DFT results

With r²SCAN+rVV10, we obtain for BiAsSe3 (R3m) a pressure shift rate of the highest-frequency vibrational mode of 2.6 cm-1/GPa, a Grüneisen constant of the highest-frequency vibration of 0.38, a minimum of −∂ln ω<sub>i</sub>/∂ln V over modes with ω<sub>i</sub> ≥ 50 cm-1 of 0.18 and a K<sub>0</sub> of 32 GPa.

With r2SCAN meta-GGA, we obtain for Y2RhPdGa4 (Amm2) a V/N of 18.2 Å3/atom.

With HSE06 hybrid DFT, we obtain for SrYNpO<sub>6</sub> (P-31c) a theoretical minimum direct band gap of 3.24 eV, a theoretical band-gap energy (incl. SOC) of 2.88 eV and a theoretical direct gap E<sub>g</sub>,dir with spin-orbit coupling included of 2.89 eV.

Calculations on the (100) face of UAs<sub>2</sub> (P4/nmm) (outermost layer UAs<sub>2</sub>, subsurface UAs<sub>2</sub>) with r2SCAN meta-GGA yield a displacement of surface uranium atoms away from the middle of the slab of -0.24 Å.

With DFT-LDA, we obtain for ordered In<sub>0.5</sub>Ga<sub>0.5</sub>P<sub>0.75</sub>As<sub>0.25</sub> (Cmm2) a theoretical bandgap energy of 0.62 eV.

Calculations on Tl<sub>2</sub>FePuO<sub>8</sub> (P-1) with r2SCAN meta-GGA yield a N<sub>V</sub> (300 K) of 2.6e+20 per cm³, an energy offset ΔE to the next same-spin valence band of 0.50 eV and a separation of the valence-band edges of the two spin channels of 0.42 eV.

With r2SCAN meta-GGA, we obtain for the (111) face of Cs<sub>2</sub>NaP<sub>3</sub>O<sub>6</sub>S<sub>3</sub> (P2<sub>1</sub>3) a surface energy of 0.17 J m⁻².

Calculations on Zr<sub>8</sub>C<sub>3</sub>N<sub>2</sub> (C2/m) with r2SCAN meta-GGA yield a N(E<sub>F</sub>) of 0.36 per eV per atom.

Calculations on BaAg<sub>2</sub>GeS<sub>4</sub> (I222) with PET-OMAD-S (machine-learned potential) yield a V/N of 22.9 Å3/atom. When BaAg2GeS4 (I-42m) is measured, the volume is 23.36 Å³/atom (diffraction).

Calculations on BaCa<sub>2</sub>MgSi<sub>2</sub>O<sub>8</sub> (P-3) with G₀W₀@r²SCAN yield a theoretical G₀W₀ quasiparticle band gap of 8.12 eV.

Calculations on Tl<sub>2</sub>CdUBr<sub>8</sub> (P2/m) with r²SCAN+U yield a number of electrons in occupied 6s states per Tl atom of 2.0, a mean energy of the filled thallium 6s states measured from the valence band edge of -3.56 eV, a number of electrons in occupied 6p states per Tl atom of 0.8, a number of electrons in occupied 4d states per Cd atom of 10, a mean energy of the filled cadmium 4d states measured from the valence band edge of -7.62 eV and a number of electrons in occupied 6d states per U atom of 2.2.

Calculations on alunite (KAl<sub>3</sub>(SO<sub>4</sub>)<sub>2</sub>(OH)<sub>6</sub>) with r²SCAN+D3 yield a G<sub>iso</sub> of 56.7 GPa, an effective isotropic Young modulus Y of 134 GPa, an effective isotropic Poisson ratio of 0.183, an elastic tensor component C<sub>11</sub> of 202 GPa, an elastic tensor component C<sub>12</sub> of 52.9 GPa and an elastic tensor component C<sub>13</sub> of 30.0 GPa.

With r2SCAN meta-GGA, we obtain for the (101) surface of Nb2Pd (I4/mcm) (9.9 Å film) a surface energy of 2.21 J m⁻².

With r²SCAN+U, we obtain for Y2MnPdO6 (P21/c) a theoretical V(∂E<sub>g</sub>^dir/∂V) of 0.28 eV, a fractional change in magnetic moment per fractional change in volume of 0.20 and a K of 185 GPa.

With TM, we obtain for MgNiCuZn (F-43m) a formation energy from the elements of -0.11 eV atom⁻¹.

With r2SCAN meta-GGA, we obtain for HgInF (P4/nmm) an In–F nearest-neighbor distance of 2.43 Å and a Hg–Hg nearest-neighbor distance of 3.34 Å.

Calculations on amorphous GeAsTeSe (atomic ratio Ge:As:Te:Se = 19:27:40:14) with r²SCAN+rVV10 (remark: a learned potential made the glass; this method failed its lab check; its conductivities tend to be low) yield a k<sub>AF</sub> (T = 100 K) of 0.123 W/(m·K), a k<sub>AF</sub> (T = 150 K) of 0.128 W/(m·K), a k<sub>AF</sub> (T = 200 K) of 0.130 W/(m·K), a k<sub>AF</sub> (T = 250 K) of 0.131 W/(m·K), a k<sub>AF</sub> (T = 400 K) of 0.133 W/(m·K) and a k<sub>AF</sub> (T = 500 K) of 0.133 W/(m·K).

Calculations on SrCa<sub>2</sub>Tl<sub>2</sub>As<sub>4</sub> (C2/m) with GGA-PBEsol yield a lowest optical phonon frequency at Γ (imaginary shown as negative) of 41.56 cm-1.

Calculations on ordered NbTiMo<sub>0.5</sub>W<sub>0.5</sub>Co (Pma2) (2/2 superlattice) with DFT-LDA yield a theoretical bandgap energy of 0.00 eV.

With r²SCAN and HSE06, we obtain for SrCu3Sn4O12 (Im-3) an ε(0) of 12.1.

Calculations on InB<sub>4</sub>N<sub>4</sub>P (R3m) with r2SCAN meta-GGA (remark: without LO-TO splitting) yield a highest-frequency Γ mode without LO–TO splitting of 1273 cm-1.

Calculations on Ru<sub>2</sub>RhNi<sub>2</sub>Al<sub>5</sub> (R-3m) with GGA-PBEsol yield a formation energy from the elements of -0.77 eV atom⁻¹.

With r²SCANh, we obtain for BaPbO<sub>2</sub> (C2/c) a V/N of 19.9 Å3/atom.

With r2SCAN meta-GGA, we obtain for hexagonal Ga2Co3Tb (P6/mmm) (remark: 4f moments left out) a fractional change in magnetic moment per fractional change in volume of 1.44 and a K of 132 GPa.